Task: estimate the r²SCAN with HSE06 band edges result for a Ba vacancy in AlSr₂BaO₄F in I4/mcm, #140.
Answer: unpaired electron count at charge 0 0.00, unpaired electron count at charge -1 1 and unpaired electron count at charge -2 0.00

Task: estimate the r²SCAN+rVV10 result for a neutral S vacancy in ordered GeSe₀.₅S₀.₅ in R3m, #160 (S-rich).
Answer: unrelaxed defect formation energy 2.77 eV and change in total magnetization 0.0 μ_B

Q: What does r²SCAN give for NbSbO₄ in Pna2₁, #33 (calculated at 300 K)?
A: The cubic-to-harmonic force ratio in percent at classical thermal displacements is 14, the four-phonon percentage of the total scattering rate of heat-carrying phonons is 14 and the percent of lattice heat conduction due to interband phonon tunneling is 29.

Task: estimate the r²SCAN result for La2RhGe in Amm2.
Answer: C_abs/V of a small sphere in water (400–700 nm) 16 μm²/μm³ and C_abs/V of a small sphere in water (700–1350 nm) 5.7 μm²/μm³

Task: estimate the r²SCAN+rVV10 result for PdTeCl₂ in P1̄, #2.
Answer: distance to the convex hull 4 meV atom⁻¹, E_coh 3.05 eV atom⁻¹, ρ 5.22 g cm⁻³ and E_form (SOC) -0.654 eV atom⁻¹

Q: What does r²SCAN with HSE06 band edges give for interstitial Ca in CaGeO3 in P-1 (in the growth that favours it most)?
A: The defect formation energy ΔH_D,q (q = +2, E_F = E_V) is -3.61 eV and the defect formation energy ΔH_D,q (q = 0, E_F = E_V) is 4.11 eV.

Q: What does r²SCAN+rVV10 give for NaAgHfCl6 in P-31c?
A: The effective hole mass parallel to the ab plane is 14 m₀ and the m*_h,∥c is 17 m₀.

Q: What does r²SCAN give for VB₃ in C2/m, #12?
A: The d_NN(B–B) is 1.73 Å and the V–B nearest-neighbor distance is 2.12 Å.

Q: What does r²SCAN give for Am₈Sb₃O₈ in C2/m, #12?
A: The DOS at E_F with SOC is 0.85 per eV per atom.

Task: estimate the r²SCAN+rVV10 result for BiZr₂Ca₂Sb in P4mm, #99.
Answer: density of states at the Fermi energy 0.27 per eV per atom

Q: What does r²SCAN give for RuV₂N in P6₃/mmc, #194?
A: The C_abs/V of a small sphere in water (400–700 nm) is 7.6 μm²/μm³ and the C_abs/V of a small sphere in water (700–1350 nm) is 2.7 μm²/μm³.

Task: estimate the r²SCAN result for Ru₂CaO₆ in P3̄1m, #162.
Answer: antiferromagnetic-to-paramagnetic transition temperature 294 K, asymptotic Curie temperature -841 K and lowest magnon velocity 11 km/s

Task: estimate the r²SCAN result for GeSeS in I212121.
Answer: modulus of rigidity (G) 15 GPa and E 36 GPa

Task: estimate the r²SCAN result for Ga₈Mg in I4/mmm, #139.
Answer: V_zz(Mg) 0.10 ×10²¹ V/m², asymmetry parameter η of the Mg EFG tensor 0.00, magnitude of the Mg quadrupole coupling constant 0.473 MHz and maximum magnesium nuclear quadrupole resonance (NQR) frequency 0.142 MHz

Q: What does r²SCAN give for Ba3Ir2Ga3 in Cmcm?
A: The average volume of barium atoms by Bader partitioning is 29.1 Å^3, the average volume of iridium atoms by Bader partitioning is 29.4 Å^3 and the average volume of gallium atoms by Bader partitioning is 23.4 Å^3.

Q: What does r²SCAN+rVV10 give for amorphous Ta64Zr26Al10 oxide (remark: a learned potential made the glass)?
A: The harmonic phonon specific heat at 500 K is 0.401 J g⁻¹ K⁻¹ and the harmonic phonon specific heat at 600 K is 0.416 J g⁻¹ K⁻¹.

Q: What does r²SCAN give for Ga₄Rh₂ScY in Amm2, #38?
A: The V_zz(Y) is -5.66 ×10²¹ V/m², the asymmetry parameter η of the Y EFG tensor is 0.82, the V_zz(Sc) is -2.78 ×10²¹ V/m², the asymmetry parameter η of the Sc EFG tensor is 0.76, the magnitude of the Sc quadrupole coupling constant is 14.8 MHz and the maximum scandium nuclear quadrupole resonance (NQR) frequency is 2.97 MHz.

Q: What does LDA give for TlSrB₂O₆ in R3̄, #148?
A: The formation energy from the elements is -2.3 eV atom⁻¹.

Task: estimate the r²SCAN+rVV10 result for Ag₂SrSb₂ in P4/nmm, #129.
Answer: bulk modulus B 62 GPa

Q: What does r²SCAN+rVV10 give for AgYTe₂ in Amm2, #38?
A: The Fermi-level DOS projected onto Ag 4d orbitals (per eV per Ag atom) is 0.058, the Fermi-level DOS projected onto Y 4d orbitals (per eV per Y atom) is 0.21, the Fermi-level DOS projected onto Te 5s orbitals (per eV per Te atom) is 0.004 and the Fermi-level DOS projected onto Te 5p orbitals (per eV per Te atom) is 0.14.

Task: estimate the r²SCAN result for Ta5Ga2Al in I4/mcm.
Answer: V_zz(Ga) 5.44 ×10²¹ V/m², asymmetry parameter η of the Ga EFG tensor 0.55, magnitude of the Ga quadrupole coupling constant 22.5 MHz, maximum gallium nuclear quadrupole resonance (NQR) frequency 11.8 MHz, V_zz(Al) 0.55 ×10²¹ V/m² and asymmetry parameter η of the Al EFG tensor 0.00

Task: estimate the HSE06 result for chalcopyrite GaCuTe₂ in I4̄2d, #122 (+3% uniaxial strain parallel to [100]).
Answer: unit-cell edge length c 11.91 Å, ρ 5.777 g cm⁻³, ⟨d_NN⟩ 2.618 Å, shortest Te nearest-neighbour distance 2.607 Å, distance from tellurium to the furthest atom in its first coordination sphere 2.650 Å and average transverse strain -0.983 %
In the lab, unstrained GaCuTe2 (I-42d) shows a = 5.99, c = 11.9 Å. In the lab, unstrained GaCuTe2 (chalcopyrite, I-42d) shows a density of 5.99 g/cm³.

Task: estimate the r²SCAN+rVV10 result for Bi(0001) on LaScO3(100) (orthorhombic perovskite structure).
Answer: separation between the metal and substrate slabs 2.59 Å

Q: What does HSE06 give for CdNaBr₃ in R3̄, #148?
A: The calculated band gap is 4.2 eV.

Task: estimate the GGA-PBEsol result for Cu2CdGeS4 in I-42m.
Answer: lowest zone-center optical phonon frequency (negative if imaginary) 58.93 cm^-1, lattice thermal conductivity at room temperature, averaged over x, y and z 6.131 W/(m K), phonon thermal conductivity perpendicular to the c-axis at room temperature 6.551 W/(m K), κ_ph ∥ c at room temperature 5.293 W/(m K) and κ_l,avg (300 K, no isotope scattering) 6.260 W/(m K)

Q: What does r²SCAN+U give for Sr2Mn2O5 in Pbam?
A: The average volume per atom is 13 Å³ per atom.
Measurements on it find a volume of 12.58 Å³/atom (diffraction).

Task: estimate the r²SCAN result for Nb₂MgO₆ in P3, #143.
Answer: modulus of rigidity (G) 92 GPa and E 229 GPa

Q: What does HSE06 give for Sr₆YCrB₆O₁₈ in R3̄, #148?
A: The ε_inf is 3.03, the refractive index (RI) is 1.74, the optical birefringence is 0.032, the reflectance R (hν < E_g) is 0.073 and the high-frequency polarizability α_∞ is 37.8 Å³ per formula unit.

Task: estimate the PBEsol+DMFT at 600 K with a fixed double counting, paramagnetic result for Mn₅Nb₄Li₆H₃₀ in I4̄, #82 (double counting: fixed, bands: pbesol, kelvin: 600).
Answer: calculated paramagnetic-phase band gap from dynamical mean-field theory 0.0 eV, correlation-induced mass enhancement calculated with DMFT 1.14, DMFT electronic specific heat coefficient per formula unit 12.1 mJ/(mol K²), DMFT local moment m_loc on long timescales 0.12 μ_B and largest unscreened (instantaneous) local moment along one axis within DMFT 1.70 μ_B

Task: estimate the r²SCAN result for Ir₂SrO₆ in P3̄1m, #162.
Answer: ρ 7.441 g cm⁻³, ⟨d_NN⟩ 2.030 Å, unit-cell edge length a 5.306 Å, unit-cell edge length c 5.200 Å and average nearest-neighbor distance at the 6-coordinate Sr site 2.534 Å

Q: What does HSE06 give for InMnAgTe₃ in Cm, #8?
A: The ε_inf is 7.56, the refractive index (RI) is 2.75, the optical birefringence is 0.027, the reflectance R (hν < E_g) is 0.218 and the high-frequency polarizability α_∞ is 32.0 Å³ per formula unit.

Task: estimate the r²SCAN+rVV10 result for InS in C2/m, #12 (calculated at 600 K).
Answer: median heat-carrier speed in the most thermally conductive direction 2.1 km/s and median phonon lifetime (heat-carrying modes, κ_max direction) 6.6 ps